DFT results

Compound	Symmetry	Case	Method	Remark	Result	measured
intermetallic LaYMg2	P4/mmm, tetragonal	-	DFT-r2SCAN	-	density of states at the Fermi energy 0.87 per eV per atom	-
HfTi3Ge4	Pmmm	neutral Ti vacancy (next to 8 Ge and 4 Ti), 32-atom cell, from the pure elements	DFT-r2SCAN	-	E_f 2.20 eV	-
KGeNbO5	Pna2_1, orthorhombic	-	DFT-r2SCAN	-	electronic part of the relative permittivity at the r²SCAN level 3.47	-
CsAsH	C2/m, monoclinic	-	r2SCAN+rVV10	-	first-neighbor distance r(As–H) 1.54 angstrom; first-neighbor distance r(Cs–H) 3.10 angstrom	-
intermetallic Mg4ZrAu5	P4/mmm, tetragonal	-	DFT-r2SCAN	-	bulk modulus 99 GPa	-
orthorhombic V2O5	Pmmn, orthorhombic	-	r2SCAN+rVV10	-	orientation-averaged linear expansion coefficient α(300 K) 12.8 ppm/K; mean Gruneisen coefficient γ(300 K) 0.73; thermal pressure coefficient at 300 K 1.7 MPa/K; zero-point volume expansion 0.51 % of volume; average atomic volume at 300 K 12.49 Å³/atom; density at 300 K 3.45 g/cm³	linear thermal expansion coefficient 17.2 10⁻⁶/K (303 to 902 K, X-ray powder diffraction), volume 12.65 Å³/atom (diffraction), density 3.371 g/cm³ (orthorhombic, 293 K, calculated from X-ray cell)
Rb2NaAsF6	Fm-3m	-	r2SCAN + spin-orbit coupling	-	SOC-induced valence-band spin splitting 0.00 meV; coefficient α of the SOC-induced valence-band spin splitting 0.00 eV Å; conduction-band spin splitting 0.00 meV; conduction-band spin-splitting coefficient α 0.00 eV Å	-
TaMo4Se10 (tantalum molybdenum selenide)	P1, triclinic	at 4.5 GPa	TM	-	density of states within about 0.4 eV of the Fermi energy 0.309 states/eV per atom	-
intermetallic LaPt2CuGa2	Cmmm, orthorhombic	-	DFT-r2SCAN	-	Drude plasma energy ħΩ_p 5.19 eV; root-mean-square Fermi velocity 5.96 ×10⁵ m/s; ρ_0 × λ 11.6 ×10⁻¹⁶ Ω m²; minimum plasma frequency 3.86 eV; ħω_p (max) 6.57 eV; best-axis ρλ 8.17 ×10⁻¹⁶ Ω m²	-
Yb2Cl3 (ytterbium chloride)	C2/m, monoclinic	-	r2SCAN+rVV10	-	V/N 27.4 Å³/atom	-
MnFeSi2 (manganese iron silicide)	P2_1, monoclinic	-	DFT-r2SCAN	-	V/N 11.4 Å³/atom	-
Na2SrUTe4 (sodium strontium uranium telluride)	I-4m2, tetragonal	-	DFT-HSE06	-	calculated smallest direct band-gap energy E_g,dir 1.50 eV	-
AgInF4 (silver indium fluoride)	P2_1/c, monoclinic	-	r2SCAN + spin-orbit coupling	The undoped crystal's own electrons and holes change the coefficient by 10 μV/K or more up to 10¹⁸ per cm³ at 900 K, and the second set's often at heavier doping and lower temperature too. Those values hang on the gap, and on giving electrons and holes the same relaxation time. r2SCAN usually makes a gap too narrow. HSE06 gives these bands a gap of 2.61 eV; The holes are so heavy that they may hop rather than move in bands, which the calculation assumes	undoped Seebeck coefficient along the best-conducting direction at 900 K -580 μV/K; thermoelectric power of the undoped crystal along its second-best conducting axis at 900 K -577 μV/K; intrinsic thermopower along the third most conductive direction at 900 K -674 μV/K	-
KThReN4 (potassium thorium rhenium nitride)	P2_1/m, monoclinic	-	DFT-r2SCAN	-	V_zz at the K nucleus -2.83 ×10²¹ V/m²; electric field gradient asymmetry η at the potassium nucleus 0.42; unsigned quadrupole coupling constant (QCC) of K 4.12 MHz; K NQR frequency ν_NQR (highest line) 2.12 MHz; V_zz at the Th nucleus 32.4 ×10²¹ V/m²; electric field gradient asymmetry η at the thorium nucleus 0.96	-
BaEuF5 (barium europium fluoride)	C2/c, monoclinic	-	DFT-r2SCAN	-	distance to the convex hull 0.0 meV/atom; E_coh 5.33 eV/atom; ρ 5.87 g/cm³	-
AsSeI	P2_1/c, monoclinic	at 300 K	r2SCAN+rVV10	-	intragrain lattice thermal conductivity along a for a grain size of 100 nm 0.44 W/m-K; phonon thermal conductivity in the b direction inside one 100 nm grain 1.7 W/m-K; grain-interior phonon thermal conductivity parallel to c at 100 nm grain size 0.42 W/m-K	-
NaLaIn2I6 (sodium lanthanum indium iodide)	R3, rhombohedral	-	DFT-r2SCAN	-	frequency of the lowest Γ-point optical mode (negative values denote imaginary frequencies) 28.46 cm-1; direction-averaged optical dielectric constant 4.198; orientationally averaged refractive index in the long-wavelength limit 2.049	-
Sr2LaNbO6 (strontium lanthanum niobium oxide)	Fm-3m, cubic	-	DFT-r2SCAN	-	ρ 5.242 g/cm³; mean nearest-neighbor separation 2.227 angstrom; lattice parameter a 8.606 angstrom; minimum pair distance r_min around Nb sites 1.979 angstrom	-
intermetallic Ho2PdSn6	Cmmm, orthorhombic	-	DFT-r2SCAN	-	V/N 24.7 Å³/atom	-
ordered Mg0.75Hg0.25O	Cmmm, orthorhombic	La_Hg, in equilibrium with the phases into which the crystal would decompose	r2SCAN with HSE06 band edges	further charges may be stable	E_form at the VBM (q = 0) 2.24 eV	-
K3Sc2NpTe6	C2/m	-	r2SCAN+rVV10 shifted to the HSE06 gap	-	static index of refraction (electronic only) 2.61; high-frequency dielectric constant ε_∞ 6.79; 589 nm refractive index 3.20; birefringence in the long-wavelength limit 0.316; birefringence at 589 nm 0.880; direct absorption onset at α = 1 μm⁻¹ 1.83 eV	-
Y4NSeS2	P2/m, monoclinic	-	DFT-r2SCAN	-	wavelength of the dip in reflectivity 420 nm; dip reflectivity R_dip 12 %	-
SrCuP	P63/mmc	(0001) surface, ending in half a plane of Sr over CuP	DFT-r2SCAN	-	isotropic surface stress f (tensile positive) 0.8 N/m	-
melt-quenched amorphous Si0.51B0.27Ge0.22Ox	-	-	DFT-r2SCAN	a learned potential made the glass	static dielectric constant 4.173	-